Simulation summary

Within r²SCAN+rVV10, BaBiI in P4/nmm is found to have a density of 6.80 g/cm³, a cohesive energy of 3.57 eV/atom and a states at Fermi level of 0.13 per eV per atom.
Within r²SCAN+rVV10, lithium nitridotungstate (Li6WN4) in P42/nmc, no. 137 is found to have a density of 4.37 g/cm³, an energy above competing phases of -239 meV/atom and a cohesive energy of 4.32 eV/atom.
In experiments on CaPd2Si2 (I4/mmm), a = 4.22, c = 9.77 Å. Within PBEsol, CaPd2Si2 in I4/mmm, no. 139 is found to have a density of 6.020 g/cm³, a mean distance to the nearest neighbour of 2.563 Å, a lattice constant a of 4.166 Å, a lattice constant c of 9.824 Å and a mean distance from the Pd site to its 4 nearest neighbours of 2.437 Å.
Within r²SCAN+rVV10, LiAuAs2Te4 in C2/m, no. 12 is found to have a density of 6.82 g/cm³ and a cohesive energy of 2.90 eV/atom.
NaBe2F5 in C2/c, no. 15 was studied in r2SCAN, where its density equals 3.06 g/cm³, its energy above competing phases equals 88 meV/atom and its cohesive energy equals 4.94 eV/atom.
SrPd2Si2 in I4/mmm was studied in r2SCAN, where its density equals 6.38 g/cm³ and its states at Fermi level equals 0.54 per eV per atom.
Pb3Bi in P-6m2 was studied in r2SCAN, where its density equals 11.09 g/cm³, its energy above competing phases equals 55 meV/atom, its cohesive energy equals 2.63 eV/atom and its states at Fermi level equals 0.52 per eV per atom.
Within r2SCAN, ScCu2PbP2 in P-3m1, no. 164 is found to have a density of 6.88 g/cm³, an energy above competing phases of 49 meV/atom, a cohesive energy of 4.16 eV/atom and a states at Fermi level of 0.28 per eV per atom.
KH3PO4F in P3, no. 143 was studied in r²SCAN+rVV10, where its density equals 2.38 g/cm³, its energy above competing phases equals 37 meV/atom and its cohesive energy equals 4.30 eV/atom.
NiZrF6 in R-3, no. 148 was studied in r2SCAN, where its density equals 3.84 g/cm³, its energy above competing phases equals 21 meV/atom and its cohesive energy equals 5.31 eV/atom.
Within r2SCAN, BaPaTiTaO6 in P4/mmm, no. 123 is found to have a density of 7.67 g/cm³, an energy above competing phases of 82 meV/atom and a cohesive energy of 7.05 eV/atom.
As measured, unstrained SrTe (rock-salt, Fm-3m) has a density of 4.83 g/cm³. Within PBEsol, NaCl-type strontium telluride ((110) biaxial strain, ε = +2.4%) is found to have a density of 4.805 g/cm³, a mean distance to the nearest neighbour of 3.317 Å, a shortest distance from Sr to its first shell of neighbours of 3.317 Å, a longest distance from Sr to its first shell of neighbours of 3.382 Å and a strain normal to the (110) plane of -1.592 %.
Within r²SCAN+U, Na4Fe7O12 in C2, no. 5 is found to have a density of 4.52 g/cm³ and an energy above competing phases of 38 meV/atom.
Within r²SCAN+rVV10, RaBaBr4 in P21/m, no. 11 is found to have a density of 5.44 g/cm³, an energy above competing phases of 1 meV/atom and a cohesive energy of 4.17 eV/atom.
LiCaH3 in Pm-3m, no. 221 was studied in r2SCAN, where its density equals 1.77 g/cm³, its energy above competing phases equals 30 meV/atom and its cohesive energy equals 2.69 eV/atom.
Experiment gives Sc2S3 (Fddd) a density of 2.897 g/cm³ (pycnometry) and a cohesive energy of 5.71 eV per atom (heats of formation). scandium(III) sulfide (Sc2S3) in Immm, no. 71 was studied in r2SCAN, where its density equals 2.87 g/cm³, its energy above competing phases equals 16 meV/atom and its cohesive energy equals 5.57 eV/atom.
BaPbO2 in Fdd2, no. 43 was studied in rev-vdW-DF2, where its density equals 7.86 g/cm³ and its energy above competing phases equals 39 meV/atom.
Within r²SCAN+rVV10, BaRh2Ga in P63/mmc, no. 194 is found to have a density of 7.33 g/cm³, an energy above competing phases of 75 meV/atom, a cohesive energy of 4.69 eV/atom and a states at Fermi level of 0.79 per eV per atom.
OsAl2 in P6422, no. 181 was studied in PBE, where its density equals 9.56 g/cm³ and its cohesive energy equals 5.62 eV/atom.
Experiment gives CaCu5 (P6/mmm) a = 5.09 Å (hP6). CaCu5 in P6/mmm was studied in PBEsol, where its density equals 6.836 g/cm³, its mean distance to the nearest neighbour equals 2.535 Å, its lattice constant a equals 5.021 Å, its lattice constant c equals 3.981 Å and its mean distance from the Ca site to its 18 nearest neighbours equals 3.102 Å.
Li2SnSeS2 in Cmc21, no. 36 was studied in r2SCAN, where its density equals 3.25 g/cm³, its energy above competing phases equals 2 meV/atom and its cohesive energy equals 3.50 eV/atom.
NiTh2N3 in Immm, no. 71 was studied in r2SCAN, where its density equals 10.98 g/cm³, its cohesive energy equals 6.59 eV/atom and its states at Fermi level equals 0.23 per eV per atom.
Tl2HfF6 in P-3m1 was studied in r2SCAN, where its density equals 7.51 g/cm³ and its cohesive energy equals 4.92 eV/atom.
Within r2SCAN, Cs2(OH)2·H2O in C2, no. 5 is found to have a density of 3.67 g/cm³, an energy above competing phases of 17 meV/atom and a cohesive energy of 3.46 eV/atom.